Computed values

HSE06+D3(BJ) run on C28H18N6 (P-1), at 1.5 GPa finished: computed lowest direct bandgap = 0.491 eV
DFT (PBEsol) run on ilmenite-type LiNbO3 finished: computed lowest direct bandgap = 3.969 eV; vs experiment: LiNbO3 (R3c): smallest direct gap = 3.8 eV (single crystal, optical absorption)
GW (G₀W₀@PBEsol) run on K2GeCl6 (I4/m), +1.5% shear strain between [100] and [001] finished: computed lowest direct bandgap = 4.585 eV
DD-PBE0 run on CuAu-ordered Ga0.5Al0.5As (P-4m2), at 8 GPa finished: computed lowest direct bandgap = 1.869 eV
HSEsol run on In2Te4Zn (R3m) finished: computed lowest direct bandgap = 0.741 eV; vs experiment: In2Te4Zn (phase not stated): smallest direct gap = 1.9 eV (85 K, unpolarized, reflection)
hybrid DFT (HSE06) run on HLiTe (Pmc2_1) finished: computed lowest direct bandgap = 2.841 eV
TPSS run on Ag4HF3 (Pm-3m) finished: computed lowest direct bandgap = 0.911 eV
LDA (VWN) run on Ag2AlO4Sc (P2/m) finished: computed lowest direct bandgap = 1.902 eV
DFT (PBEsol) run on Al2AsInP2(010) slab (Cm), 8.0 Å thin film finished: computed lowest direct bandgap = 1.532 eV
DFT (PBEsol) run on BaMoO6SrZn (F-43m) finished: computed lowest direct bandgap = 2.395 eV
PBE0+SOC run on BiF6Ga (R-3), under biaxial strain of -1% in the (11-20) plane finished: computed lowest direct bandgap = 6.690 eV
B1WC run on wurtz-stannite Ag2CdS4Si, under biaxial strain of +1.6% in the (010) plane finished: computed lowest direct bandgap = 2.086 eV; vs experiment: unstrained Ag2CdS4Si (Pmn21): band gap = 2.56 eV (powder, diffuse reflectance)
hybrid DFT (HSE06) run on SrSnS2 (R-3m) finished: computed lowest direct bandgap = 1.913 eV
r²SCAN0 run on In2SSe5Y2 (Cm) finished: computed lowest direct bandgap = 2.081 eV
HSEsol run on Cs2PbCl2At2 (I4/mmm) finished: computed lowest direct bandgap = 3.011 eV
hybrid DFT (HSE06) run on Cd2Pb4Se5Te (P-3m1), (0001)-plane biaxial strain: +1.5%, cell clamped out of plane finished: computed lowest direct bandgap = 0.926 eV, ΔE vs. the undeformed cell = 4.603 meV per atom, average of the two in-plane principal stresses (tension taken as positive) = 1.704 GPa
DFT (r2SCAN) run on O8P2Zn3 (P-1) finished: computed lowest direct bandgap = 4.183 eV
mBJ run on perovskite BiInO3 (Pna2_1), (100)-plane biaxial strain: +2.25%, cell clamped out of plane finished: computed lowest direct bandgap = 3.998 eV
hybrid DFT (HSE06) run on Cd2HgMgSSe3 (Pm) finished: computed lowest direct bandgap = 1.435 eV
hybrid DFT (HSE06) run on AsO6SrV (P312) finished: computed lowest direct bandgap = 3.280 eV
hybrid DFT (HSE06) run on P2Pd (C2/c), uniaxial strain ε = -2.4% along [001] finished: computed lowest direct bandgap = 1.567 eV, ΔE vs. the undeformed cell = 9.818 meV per atom, uniaxial tensile stress (negative in compression) = -7.741 GPa
CAM-B3LYP run on Pb2SeS (P4/mmm), +4.5% shear strain between [001] and [110] finished: computed lowest direct bandgap = 2.996 eV, ΔE vs. the undeformed cell = 4.048 meV per atom, τ_shear = 1.002 GPa; vs experiment: unstrained PbS0.5Se0.5 (alloy, Fm-3m): band gap = 0.33 eV (300 K)
evGW0@r²SCAN run on Al2Ga2MgO8Zn (Imm2), under biaxial strain of -1% in the (001) plane finished: computed lowest direct bandgap = 6.493 eV, median of the optical transition energies = 14.56 eV
TPSS run on SrAg2SnS4 (I222), -2.4% uniaxial strain along [010], other dimensions held finished: computed lowest direct bandgap = 1.116 eV
GLLB-SC run on C2H8IN (C2/m), at 3 GPa finished: computed lowest direct bandgap = 7.762 eV
M05-2X run on Cd6S3SeTe2 (P3m1) finished: computed lowest direct bandgap = 2.938 eV
DFT (r2SCAN) run on Na2Ba2UO2S4 (P-1), +4.5% biaxial strain in the (001) plane, other dimensions held finished: computed lowest direct bandgap = 1.460 eV
TASK run on SeTeZr (I2_12_12_1) finished: computed lowest direct bandgap = 2.127 eV
DFT (r2SCAN) run on Co2GaLiS4 (I-42m) finished: computed lowest direct bandgap = 1.502 eV
SG4 run on Cl6SrTh (R-3) finished: computed lowest direct bandgap = 5.008 eV
OFR2 run on BaFPt (R-3m) finished: computed lowest direct bandgap = 1.131 eV
hybrid DFT (HSE06) run on rhombohedral BN, at 1 GPa finished: computed lowest direct bandgap = 6.131 eV; vs experiment: BN (hexagonal (h-BN), P63/mmc): smallest direct gap = 6.4 eV (film, 300 K, photocurrent spectroscopy)